Simulation summary

MACE-MPA-0 (machine-learned potential) gives Cr2Ir2CoNi [P-1, triclinic] (SL with (m, n) = (2, 2)) a volume of 12.2 Å³/atom.
DFT-r2SCAN gives YSc5Al3 [P63/mcm, hexagonal] a volume of 22.2 Å³/atom.
DFT-r2SCAN gives HfNi4Cu [F-43m] a volume of 12.2 Å³/atom.
r²SCAN+SOC predicts that YScPd2Ga2 [P-3m1, trigonal] has a volume of 18.6 Å³/atom.
r²SCAN+D4 predicts that UBi2O6 [P-3m1, trigonal] has a volume of 13.8 Å³/atom.
DFT (LDA) gives bromoform (CHBr3) [P63, hexagonal] (at a pressure of 1.5 GPa) a volume of 19.7 Å³/atom.
PET-OMat-S+D3(BJ) (machine-learned potential) gives Ca4P2HBr [R-3m, rhombohedral] a volume of 23.1 Å³/atom.
DFT-r2SCAN gives Gd2Sc2Ge2O [I4/mmm] a volume of 20.1 Å³/atom.
DFT-r2SCAN gives Nb5Ir4Rh [P4/mmm, tetragonal] a volume of 15.8 Å³/atom.
Measurements on Ni2P (P-62m) find a volume of 11.17 Å³/atom (diffraction). DFT-r2SCAN gives dinickel phosphide [Fm-3m, cubic] a volume of 11.7 Å³/atom.
DFT-r2SCAN predicts that CrMnPd14 [P4/mmm, tetragonal] has a volume of 14.8 Å³/atom.
DFT-r2SCAN gives Cu2ZnSiTe4 [Aem2, orthorhombic] a volume of 26.8 Å³/atom.